formula & symmetry & case & measured & theory & remark & result \\
\hline
CdTl2SnPo4 & I-42m & - & - & r2SCAN+rVV10 & - & D(E$_F$) with spin-orbit interaction 0.012 per eV per atom \\
KLiBe$_2$As$_2$ & P$\bar{3}$m1 & - & - & r2SCAN shifted to the HSE06 gap & - & theoretical E$_{onset}$ − E$_g$ 0.42 eV; absorption threshold for vertical transitions at α = 10 μm⁻¹ 2.45 eV; α$_{dir}$(589 nm) 0.00 per μm; ideal solar cell efficiency for a 0.5 μm thick absorber with direct absorption only 12.4 % \\
Ba2ScGaSe5 & No. 36 & - & - & r2SCAN+rVV10 & - & hole effective mass along the b axis 0.65 m0; hole effective mass along [001] 1.8 m0; hole effective mass along a 2.2 m0 \\
Bi$_2$OSe$_2$ & Ibam & - & - & r2SCAN shifted to the HSE06 gap & - & theoretical E$_{onset}$ − E$_g$ 0.14 eV; absorption threshold for vertical transitions at α = 10 μm⁻¹ 2.09 eV; α$_{dir}$(589 nm) 12 per μm; ideal solar cell efficiency for a 0.5 μm thick absorber with direct absorption only 24.7 % \\
Na$_2$Sn(C$_2$O$_4$)$_2$ & C2/c & - & - & r2SCAN meta-GGA & - & shear modulus G 17 GPa; Young modulus 41 GPa \\
YLu$_2$Hg$_3$ & P4/mmm & - & - & mBEEF & - & theoretical electronic band gap 0.0 eV \\
Zr$_2$Ni$_{14}$Si$_3$ & R$\bar{3}$m & - & - & r2SCAN meta-GGA & - & imaginary part of the dielectric constant due to interband transitions at 0.5 eV 129; imaginary part of the dielectric constant due to interband transitions at 0.75 eV 76; imaginary part of the dielectric constant due to interband transitions at 1 eV 58; imaginary part of the dielectric constant due to interband transitions at 1.25 eV 45; imaginary part of the dielectric constant due to interband transitions at 1.5 eV 34; imaginary part of the dielectric constant due to interband transitions at 2 eV 21 \\
Ga$_2$AsP(100) [zincblende (110)]/SrTiN$_2$(001) junction, fit 2 & - & - & - & r2SCAN+rVV10 & - & work of separation W$_{sep}$ 0.931 J m⁻²; closest atomic contact across the interface 1.94 Å; interface dipole 2.60 eV \\
SrAg$_4$Al$_4$ & I4/m & - & - & r2SCAN meta-GGA & - & volume-normalised absorption cross-section of a small spherical particle in water over 400–700 nm 13 μm²/μm³; volume-normalised absorption cross-section of a small spherical particle in water over 700–1350 nm 3.4 μm²/μm³ \\
K$_2$TiF$_6$ & P$\bar{3}$m1 & - & highest zone-centre phonon = 614 cm⁻¹ (trigonal, powder, Raman and INS) & r2SCAN meta-GGA & without LO-TO splitting & highest optical phonon frequency at Γ 605 cm-1 \\
Sc$_5$RuAl$_2$ & Pbam & - & - & r2SCAN meta-GGA & - & unscreened plasma frequency 2.33 eV; square root of the mean-square Fermi velocity 2.49 ×10⁵ m/s; resistivity–mean free path product (ρλ) 24.2 ×10⁻¹⁶ Ω m²; lowest Drude plasma frequency 1.96 eV; maximum plasma frequency 2.54 eV; product of bulk resistivity and mean free path (ρ$_{0λ}$) along the optimal axis 19.9 ×10⁻¹⁶ Ω m² \\
rutile ZnF2 & P42/mnm & - & - & DFT-LDA & the highest of several in any direction & long-wavelength LO phonon frequency ω$_{LO}$ 517 cm-1 \\
rocksalt PbTe & - & carriers: electrons & - & HSE06 hybrid DFT & - & smallest vertical energy difference, up to 5 eV, between the electron band and the next band near the conduction band edge in HSE06 1.33 eV \\
Pu(BH$_4$)$_2$ & R$\bar{3}$m & - & - & r2SCAN meta-GGA & - & volume-normalised absorption cross-section of a small spherical particle in water over 400–700 nm 7.7 μm²/μm³; volume-normalised absorption cross-section of a small spherical particle in water over 700–1350 nm 11 μm²/μm³ \\
CsNpO$_2$(CO$_3$) & P6$_3$/mmc & - & - & r2SCAN+U & - & electric field gradient (EFG) V$_{zz}$ at cesium nuclei 3.26 ×10²¹ V/m²; electric field gradient asymmetry η at the cesium nucleus 0.26; abs(C$_Q$) for Cs 0.270 MHz; highest pure quadrupole resonance frequency of cesium 0.057 MHz; electric field gradient (EFG) V$_{zz}$ at carbon nuclei 2.85 ×10²¹ V/m²; electric field gradient asymmetry η at the carbon nucleus 0.01 \\
Hf$_3$ScBi$_2$As$_2$ & P3m1 & - & - & PET-OMAD-S (machine-learned potential) & - & elastic stiffness coefficient c$_{44}$ 88.27 GPa; Hill-averaged Poisson ratio 0.279; longitudinal acoustic velocity (polycrystalline average) 3.922 km/s; polycrystalline transverse sound velocity 2.170 km/s; Debye temperature from elastic wave velocities 256.7 K \\